{"formula": "Zr4CoAl", "sg": "P4/mcc", "xc": "r²SCAN", "states at the Fermi level per eV per atom of its element (Zr 4d)": 1.16, "states at the Fermi level per eV per atom of its element (Co 3d)": 0.72, "states at the Fermi level per eV per atom of its element (Al 3p)": 0.48}
{"formula": "CoFe3K3O8", "sg": "P1", "xc": "HSE", "theoretical band gap [eV]": 2.64}
{"formula": "CuInPd2", "sg": "I4/mmm", "xc": "r²SCAN", "resistivity times mean free path along worst axis [×10⁻¹⁶ Ω m²]": 14.2}
{"formula": "BaIn2Mg2", "sg": "P4/mmm", "xc": "r²SCAN", "formation energy [eV/atom]": -0.37}
{"formula": "BaMg5Au3", "sg": "Cmcm", "xc": "r²SCAN", "elastic constant (C44) [GPa]": 14.0, "elastic constant (C55) [GPa]": 24.8, "elastic constant (C66) [GPa]": 21.9}
{"formula": "PdTi2V", "sg": "P42/mmc", "xc": "r2SCAN + SOC", "magnetic anisotropy constant [MJ/m³]": -0.26, "magnetic anisotropy energy [meV per magnetic atom]": -0.10}
{"formula": "MoO8RbW2", "sg": "P-3m1", "xc": "r2SCAN+U", "energy above hull [meV/atom]": 19, "density [g/cm³]": 5.06}
{"formula": "PbTc2O3F6", "sg": "P-3m1", "xc": "HSE", "theoretical band gap [eV]": 0.00}
{"formula": "K3RbTe6Th2", "sg": "C2/m", "xc": "r2SCAN+rVV10", "band centre from the valence band top (filled shells, Th 5f) [eV]": -0.96, "electrons per atom (filled shells, Te 5s)": 1.7, "band centre from the valence band top (filled shells, Te 5s) [eV]": -9.84, "electrons per atom (filled shells, Te 5p)": 4.8, "band centre from the valence band top (filled shells, Te 5p) [eV]": -1.39}
{"formula": "As3CdCsMg3", "sg": "Pmm2", "xc": "GGA-PBEsol", "remark": "without LO-TO splitting", "highest zone-center phonon frequency [cm-1]": 299}
{"formula": "AgAlCuPt", "sg": "F-43m", "xc": "PET-OMat-S (machine-learned potential)", "volume [Å³/atom]": 15.0}
{"formula": "Ba2FeO6Pt", "sg": "Fm-3m", "xc": "r2SCAN+U", "highest NQR line (O) [MHz]": 2.50}
{"formula": "Ba2O7SrTi2", "sg": "I4/mmm", "xc": "HSE", "electronic permittivity": 4.58, "lowest optical vibration at Γ [cm⁻¹]": -123, "highest vibration at Γ, with the longitudinal shift [cm⁻¹]": 764}
{"formula": "Ba2La4N2Sb3", "sg": "I4/mmm", "xc": "r2SCAN+rVV10", "quadrupole coupling size (La) [MHz]": 127, "highest NQR line (La) [MHz]": 26.9, "field gradient Vzz (N) [×10²¹ V/m²]": 1.95, "field gradient's asymmetry (N)": 0.00, "quadrupole coupling size (N) [MHz]": 0.961, "highest NQR line (N) [MHz]": 0.721}
{"formula": "Al2CoIr", "sg": "Fm-3m", "xc": "r²SCAN", "plasma frequency [eV]": 4.42, "rms Fermi velocity [×10⁵ m/s]": 6.43, "resistivity times mean free path [×10⁻¹⁶ Ω m²]": 17.2}
{"formula": "Sr2Mg3Au2", "sg": "C2/m", "xc": "r²SCAN", "width of hyperbolic range [eV]": 0.00, "mean interband ε2 from 800 to 2500 nm": 41}
{"formula": "Zr2Co2Si", "sg": "C2/c", "xc": "r²SCAN", "formation energy [eV/atom]": -0.51}
{"formula": "Al2Au4Mg", "sg": "P63/mmc", "xc": "r²SCAN", "field gradient Vzz (Mg) [×10²¹ V/m²]": 2.69, "field gradient's asymmetry (Mg)": 0.00, "quadrupole coupling size (Mg) [MHz]": 12.9, "highest NQR line (Mg) [MHz]": 3.88, "field gradient Vzz (Al) [×10²¹ V/m²]": -1.86, "field gradient's asymmetry (Al)": 0.00}
{"formula": "C6H3CsN2O6", "sg": "P-1", "case": "conduction electrons", "xc": "HSE06 + SOC", "Seebeck coefficient at 600 K (doping 1e+18 per cm³) [μV/K]": -712, "Seebeck coefficient at 600 K (doping 1e+19 per cm³) [μV/K]": -513, "Seebeck coefficient at 600 K (doping 1e+20 per cm³) [μV/K]": -314, "Seebeck coefficient at 600 K (doping 1e+21 per cm³) [μV/K]": -109}
{"formula": "Br6Hg2KNa", "sg": "R-3", "xc": "r2SCAN + SOC", "valence spin splitting [meV]": 0.00, "valence spin splitting coefficient α [eV Å]": 0.00, "conduction spin splitting [meV]": 0.00, "conduction spin splitting coefficient α [eV Å]": 0.00}
{"formula": "NiTc2O8", "sg": "P-3c1", "xc": "r2SCAN+U", "shear modulus [GPa]": 13, "Young's modulus [GPa]": 30}
{"formula": "Al22Mg7O40", "sg": "Cm", "xc": "r²SCAN", "electrons per atom (filled shells, Al 3p)": 0.7, "band centre from the valence band top (filled shells, Al 3p) [eV]": -4.48, "electrons per atom (filled shells, O 2p)": 5.2, "band centre from the valence band top (filled shells, O 2p) [eV]": -3.31}
{"formula": "Rb8AgAuBr6", "sg": "Immm", "xc": "HSE", "theoretical smallest direct gap [eV]": 2.781}
{"formula": "wilkmanite (Ni3Se4)", "xc": "r²SCAN", "formation energy [eV/atom]": -0.33}
{"formula": "CdHg2Te4Zn", "sg": "Amm2", "xc": "HSE", "formation energy [eV/atom]": -0.43}
{"formula": "AgLiSe", "sg": "Pmn21", "xc": "r²SCAN", "field gradient Vzz (Se) [×10²¹ V/m²]": 7.06, "field gradient's asymmetry (Se)": 0.97}
{"formula": "CdNi", "sg": "Pnma", "xc": "GGA-PBEsol", "volume [Å³/atom]": 14.5, "expt.": "CdNi (Fd-3m): volume 15.41 Å³/atom (293 K, diffraction)"}
{"formula": "Sr2RuH6", "sg": "Fm-3m", "xc": "r²SCAN", "theoretical least direct gap [eV]": 2.63}
{"formula": "AgCNS", "sg": "Pnnm", "xc": "HSE", "formation energy [eV/atom]": 0.18, "expt.": "AgCNS (C2/c): formation enthalpy 88 kJ/mol (298 K)"}
{"formula": "sillenite-type Bi12O20Si", "case": "at 300 kelvin", "xc": "r²SCAN", "frequency below which heat is carried (50%) [cm-1]": 28, "frequency below which heat is carried (90%) [cm-1]": 240}
{"formula": "BaCoGe2Ni", "sg": "I-4m2", "xc": "r²SCAN", "plasma frequency [eV]": 2.86, "rms Fermi velocity [×10⁵ m/s]": 4.01, "resistivity times mean free path [×10⁻¹⁶ Ω m²]": 26.4, "lowest plasma frequency [eV]": 1.72, "highest plasma frequency [eV]": 3.28, "resistivity times mean free path along best axis [×10⁻¹⁶ Ω m²]": 20.6}
{"formula": "CdSTe2Zn2", "sg": "P3m1", "case": "(11-20) slab, 6.4-Å-thick slab", "xc": "r2SCAN+SOC", "surface electron affinity [eV]": 3.57}